ThAg2 (P6/mmm, no. 191) was studied in r2SCAN, where its mean atomic volume equals 22.9 Å³/atom. Experiment gives it a volume of 22.65 Å³/atom (diffraction).
Within PBE, a neutral indium-site vacancy (next to 1 As and 3 P) in ordered InP0.5As0.5 (R3m, no. 160) (cell size N_atoms = 28) (remark: doubtful: the moment doesn't fit the electron count, so bands are partly filled on this k-mesh) is found to have a calculated E_gap (HOMO-LUMO) of 0.000 eV.